How well do first-principles methods describe beta-CdUO4?

Volume
- calculated, r2SCAN+rVV10: 14.08 Å³/atom
- calculated, r2SCAN+D4: 14.14 Å³/atom
- calculated, r2SCANh: 14.12 Å³/atom
- calculated, HSE06: 14.2 Å³/atom
- calculated, BEEF-vdW: 15 Å³/atom
- calculated, PET-MAD-S 1.6 (machine-learned potential): 14.23 Å³/atom
- calculated, CHGNet 0.3.0+D3(BJ) (machine-learned potential): 14.54 Å³/atom
- calculated, SCAN: 14.17 Å³/atom
- calculated, r²SCAN: 14.25 Å³/atom
- calculated, PBEsol: 14.12 Å³/atom
- calculated, LDA+SOC: 13.63 Å³/atom
- calculated, PBE: 14.74 Å³/atom
- experiment: 14.09 Å³/atom (diffraction)